1. B2 AgCd, uniaxially strained by +2.4% along [111]: r2SCAN lattice constant a 3.354 Å, density 9.698 g/cm³, mean distance to the nearest neighbour 2.885 Å, shortest distance from Ag to its first shell of neighbours 2.885 Å, longest distance from Ag to its first shell of neighbours 2.965 Å, mean transverse strain -0.747 %; vs observed: unstrained AgCd (β', CsCl type, Pm-3m): a = 3.33 Å (298 K)
2. Li5AgO3 (P21/m, No. 11): r2SCAN density 3.61 g/cm³, cohesive energy 3.80 eV/atom
3. AcHS (P4/nmm): LDA depth of absorption at 30.4 nm by TDDFT 74.4 nm, depth of absorption at 58.4 nm by TDDFT 9.1 nm, reflectance at 30.4 nm by TDDFT 0.52 %, reflectance at 58.4 nm by TDDFT 7.4 %, depth of absorption at 30.4 nm over that at 58.4 nm 8.2
4. Mn2BiAs (P-6m2, No. 187): r2SCAN density 7.76 g/cm³, cohesive energy 3.10 eV/atom, states at Fermi level 0.37 per eV per atom
5. Sr2ScO3Cl (P4/nmm, No. 129): r²SCAN+rVV10 formation energy -3.40 eV per atom
6. hafnium disilicide (Fddd, No. 70): PBEsol density 8.261 g/cm³, mean distance to the nearest neighbour 2.618 Å, lattice constant a 5.006 Å, lattice constant b 8.529 Å, lattice constant c 8.838 Å, mean distance from the Hf site to its 10 nearest neighbours 2.785 Å; vs observed: HfSi2 (orthorhombic, Cmcm): density = 8.03 g/cm³ (theoretical (X-ray) density)
7. rock-salt ZnO (Fm-3m): HSE06 calculated band gap 2.54 eV; vs observed: ZnO (phase not stated): band gap = 3.2 eV (near room temperature)
8. ZrSeS2 (P21/m, No. 11): r²SCAN+rVV10 lowest optical vibration at Γ 65 cm⁻¹, highest vibration at Γ, with the longitudinal shift 423 cm⁻¹
9. ordered Si0.5Ge0.125Sn0.375 (R3m, No. 160), neutral Si-on-Ge antisite (Si_Ge), 32-atom supercell: RPBE density of states within about 0.4 eV of the Fermi level 0.135 states/eV per atom
10. lead indium niobate (Cm, No. 8): HSE06 volume 14.4 Å³ per atom
11. SnBiAsTe (R3m): rev-vdW-DF2 volume 30.1 Å³ per atom
12. Mg2Ru5Sn2Sb (R-3m): r2SCAN density 9.72 g/cm³, energy above competing phases 14 meV/atom, cohesive energy 4.59 eV/atom, states at Fermi level 0.53 per eV per atom
13. Tl2HgSnTe4 (I-42m, No. 121): r²SCAN, of the electrons alone refractive index 3.706, birefringence 0.295
14. Ge2SiO6 (C2, No. 5), compare: mixture: RPBE volume in RPBE 14.65 Å³ per atom, formation energy in RPBE -1.843 eV per atom
15. 3R-copper gallium oxide, P = 2.5 GPa: PBEsol lowest optical phonon at the zone centre (negative if imaginary) 126.0 cm⁻¹, lattice thermal conductivity across the c axis at 300 K 24.23 W/(m K)
16. Cs2TlBiF6 (R-3): the Bethe-Salpeter equation (on r²SCAN's bands) binding energy of the lowest singlet exciton by the Bethe-Salpeter equation 0.576 eV, height of the first bright exciton above the lowest singlet 0.000 meV, total oscillator strength of the first bright exciton 0.96 per nm³, best-polarised oscillator strength of the first bright exciton 2.9 per nm³
17. LiThAs (I4/mmm): r2SCAN magnetic moment 0.00 μB per atom
18. Ba2ThN2 (P-3m1, No. 164): r²SCAN+rVV10 density 6.86 g/cm³, cohesive energy 5.20 eV/atom, states at Fermi level 0.375 per eV per atom
19. TlRaLaF6 (I4mm, No. 107): HSE06 calculated least direct gap 5.53 eV
20. Lu2BN2 (Cmcm): r²SCAN, for the best-conducting or the mean polarisation energy of the lowest plasmon for the best-conducting or the mean polarisation 1.47 eV
21. LiTl2Br6 (P-1, No. 2): HSE06 calculated band gap 1.82 eV
22. fcc titanium, P = 12 GPa: PBEsol volume 15.3 Å³ per atom; vs observed: Ti (P63/mmc) at ambient pressure: volume = 17.66 Å³/atom (diffraction)
23. Ca2(CN2)I2 (C2/m): HSE06 calculated band gap 4.90 eV
24. CaPbS2 (P4/mmm, No. 123): PBE shear modulus (Hill average) 32.31 GPa, Young's modulus (Hill average) 81.07 GPa, highest zone-centre vibration of the computed cell 185.2 cm⁻¹, Poisson's ratio (Hill average) 0.255, longitudinal speed of sound in a polycrystal 4.383 km/s, transverse speed of sound in a polycrystal 2.515 km/s
25. diamond-cubic Ge (Fd-3m): GFN1-xTB (tight binding) density of states within about 0.2 eV of the Fermi level 0.023 states/eV per atom, energy relative to the lonsdaleite structure -7.55 meV/atom
26. RuSe2 (Pa-3), at 1.5 GPa: PET-OMAD-S (machine-learned potential) volume 17.1 Å³ per atom; vs observed: RuSe2 (Pa-3) at ambient pressure: volume = 17.42 Å³/atom (diffraction)
27. Mg4ZrN4 (P-43m, No. 215): PBE static dielectric constant 12.2
28. Sb (Pm-3m), at 1 GPa: LDA mean Fermi velocity 16.00 10⁵ m/s
29. InAl2P3 (Imm2, No. 44): PBEsol density 3.302 g/cm³, mean distance to the nearest neighbour 2.390 Å, lattice constant a 3.958 Å, lattice constant b 11.87 Å, lattice constant c 5.601 Å, mean distance from the In site to its 4 nearest neighbours 2.533 Å
30. ScIrSi3 (I4mm, No. 107): PBEsol lowest optical phonon at the zone centre (negative if imaginary) 96.67 cm⁻¹, resistivity from phonons at 300 K (in the basal plane) 40.04 μΩ cm, resistivity from phonons at 300 K (along c) 43.24 μΩ cm, electron-phonon coupling constant λ 0.549, electrons' mean free path at 300 K 5.251 nm
31. LiBaAlF6 (P-31c, No. 163): r2SCAN calculated least direct gap 7.99 eV
32. Fr2PdCl4 (I4/mmm): HSE06 with spin-orbit coupling calculated band gap 3.47 eV